{"compound": "CrY₆O₁₂", "space_group": "R3̄", "method": "HSE06 hybrid DFT", "theoretical min. direct gap [eV]": 1.93, "theoretical E_g^SOC [eV]": 1.85}
{"compound": "BaYCuS3", "space_group": "Cmcm", "method": "HSE06 hybrid DFT", "theoretical min. direct gap [eV]": 2.40, "crystal density [g/cm3]": 4.61, "E_compound − E_competing phases [meV/atom]": -58}
{"compound": "HgMgNaSb", "space_group": "F4̄3m", "method": "r2SCAN meta-GGA", "theoretical min. direct gap [eV]": 0.76, "theoretical E_g^SOC [eV]": 0.25}
{"compound": "MoBeN₂", "space_group": "P6₃mc", "method": "HSE06 hybrid DFT", "theoretical min. direct gap [eV]": 1.91, "theoretical E_g^SOC [eV]": 1.67}
{"compound": "Rb2CdNp2Se6", "space_group": "C2/m", "method": "HSE06 hybrid DFT", "theoretical min. direct gap [eV]": 2.08}
{"compound": "AgIrO3", "space_group": "P-1", "method": "HSE06 hybrid DFT", "theoretical min. direct gap [eV]": 0.87}
{"compound": "C7H6N2O2S", "space_group": "Pna21", "method": "HSE06 hybrid DFT", "theoretical min. direct gap [eV]": 2.43, "theoretical E_g^SOC [eV]": 2.43}
{"compound": "Rb3La2PuSe6", "space_group": "C2/m", "method": "HSE06 hybrid DFT", "theoretical min. direct gap [eV]": 2.81}
{"compound": "PrGeBO₅", "space_group": "P3₁", "method": "HSE06 hybrid DFT", "remark": "4f levels left out", "theoretical min. direct gap [eV]": 6.04}
{"compound": "jamesonite FePb₄Sb₆S₁₄", "method": "r2SCAN0", "theoretical min. direct gap [eV]": 3.07}
{"compound": "Zn₃As₂", "space_group": "P4₂/nmc", "method": "PBE0", "theoretical min. direct gap [eV]": 1.17, "observed": "Zn3As2 (I41/acd): band gap 1.0 eV"}
{"compound": "starovaite (V₃Cu₅KO₁₃)", "method": "HSE06 hybrid DFT", "theoretical min. direct gap [eV]": 3.27}